According to r2SCAN, Sn2La3Na3S8 in R3m has a formation enthalpy of -1.7 eV per atom. According to the Bethe-Salpeter equation (on r2SCAN's bands), SrTa2O6 in P-31m has a BSE binding energy of the lowest singlet exciton of 1.295 eV, a splitting between the lowest singlet and the lowest bright exciton of 140 meV, a total oscillator strength f_tot of the first bright exciton of 0.30 per nm³ and an exciton singlet–triplet splitting of 152.4 meV. According to r2SCAN, CuGdLiI5 in P-1 has a ρ of 4.80 g/cc, an energy above the convex hull of competing phases of 31 meV per atom and a cohesive energy Ec of 3.15 eV per atom. According to PBEsol, PdTiSi in P4/nmm has a lowest optical-branch frequency at the BZ center (negative for an imaginary mode) of 123.0 cm-1. At the PBE level, ReB2-type WB2 in P63/mmc (no spin) shows a formation enthalpy of -0.4 eV per atom. At the HSEsol level, SnMgO3 in R-3 (fixed MgTiO3 cell) shows a calculated minimum direct band gap of 5.071 eV. According to GFN1-xTB (tight binding), rock salt BP has an electronic DOS in a window of about ±0.2 eV centered on the Fermi energy of 0.385 states/eV per atom, a Fermi-surface average of vF of 11.15 10⁵ m/s and an E − EZB of 957.6 meV per atom. According to r2SCAN, NiO2H2 in Cm has a calculated minimum direct band gap of 2.77 eV. As measured, NiO2H2 (P-3m1) has a band gap of 3.5 eV (powder, UV-Vis diffuse reflectance edge). According to PBEsol, a neutral interstitial H atom (H_{i}) in Pt (27-site supercell, all Δμ = 0 relative to the elemental phases) has a ΔEf of 0.5 eV. According to PET-MAD-S 1.6 (machine-learned potential), ordered InAs0.5P0.5 in P21/m has a Hill shear modulus of 27.58 GPa, a Young's modulus E in the Hill approximation of 70.75 GPa, a νH of 0.283, a Vickers hardness predicted by an empirical model of 4.165 GPa, an isotropic aggregate VP of 4.223 km/s and a vt (polycrystal) of 2.324 km/s. According to PBEsol, fully quasi-harmonic, CdYbGe in P-62m has a PBEsol orientation-averaged coefficient of linear thermal expansion α at 300 K in the full quasiharmonic approximation of 19.3 ppm/K. According to r2SCAN, KNa2CuO2 in I4mm has a ρ of 2.98 g/cc and a cohesive energy Ec of 3.33 eV per atom. According to LDA, Au (biaxially strained by +1% in the (001) plane) has a bulk resistivity × MFP, basal plane of 8.358 10⁻¹⁶ Ω m² and a c-axis resistivity scaling figure of merit (ρ0λ) of 8.440 10⁻¹⁶ Ω m². At the CHGNet 0.3.0 (machine-learned potential) level, ordered Cd0.5Zn0.5S0.5Se0.5 in P3m1 (biaxially strained by +2% in the (0001) plane) shows an energy relative to the unstrained structure of 4.659 meV per atom and an average in-plane stress (tensile positive) of 1.451 GPa. According to HSE03, Sn2SSe in Amm2 (on the lattice of Pb2SSe) has a calculated minimum direct band gap of 1.016 eV. According to r2SCAN+rVV10, LuMgCd in P-6m2 has a net magnetic moment μ of 0.0 μB/atom.